* Pd4CuIn (C2/m): r²SCAN g(E_F) 0.36 per eV per atom
* FrPdPo (C2/m): r2SCAN+rVV10 CIELAB lightness 52, CIELAB red-green coordinate a* -2, colour coordinate b* -5, chroma (C*_ab) 6
* Y3Pt9GaB2 (P-3m1): r²SCAN volume 17.1 A^3/atom
* PbZrO3 (R-3): GGA-PBEsol volume 16.3 A^3/atom [experiment: PbZrO3 (Pbam): volume = 14.27 Å³/atom (100 K, diffraction)]
* HfW2O8 (P213), holes: HSE06 + SOC (remark: The holes are so heavy that they may hop rather than move in bands, which the calculation assumes) maximum S²σ/τ at 300 K 10 ×10¹⁰ W/(m K² s), maximum S²σ/τ at 600 K 9.6 ×10¹⁰ W/(m K² s), maximum S²σ/τ at 900 K 8.3 ×10¹⁰ W/(m K² s)
* KLi3Ca4Cl12 (Im-3): HSE calculated direct band gap 6.91 eV, calculated band gap including spin-orbit coupling 6.78 eV
* Li4Ba3Sb4 (Immm), holes: HSE06 + SOC S (900 K, doping 1e+18 cm⁻³) -6 μV/K, S (900 K, doping 1e+19 cm⁻³) 3 μV/K, S (900 K, doping 1e+20 cm⁻³) 79 μV/K, S (900 K, doping 1e+21 cm⁻³) 55 μV/K
* Os2Si3 (Pbcn), Os vacancy defect, site 4c at 0 0.04 0.25: r2SCAN with HSE06 band edges (remark: further charges may be stable) full width at half maximum of the emission band at 300 K for hole capture at charge 0 0.29 eV
* TaGa2 (I4_1/amd): r²SCAN ρλ along the worst axis 44.7 ×10⁻¹⁶ Ω m²
* K2TiHF7 (P21/m): r2SCAN shifted to the HSE06 gap refractive index in the long-wavelength limit 1.46, optical permittivity ε_opt 2.14, 589 nm refractive index 1.47, long-wavelength Δn 0.030, Δn at 589 nm 0.032, V_d 60
* K2Li14Pb3O14 (Immm): r²SCAN n(K 3p) per atom summed over filled states 6.0, band center ε_3p − E_VBM of occupied K states -12.75 eV, n(Pb 6s) per atom summed over filled states 0.9, band center ε_6s − E_VBM of occupied Pb states -6.38 eV, n(Pb 6p) per atom summed over filled states 1.0, band center ε_6p − E_VBM of occupied Pb states -2.80 eV
* NaLuFeO3 (Cmcm): r2SCAN+U magnetic moment per atom 0.00 μB per atom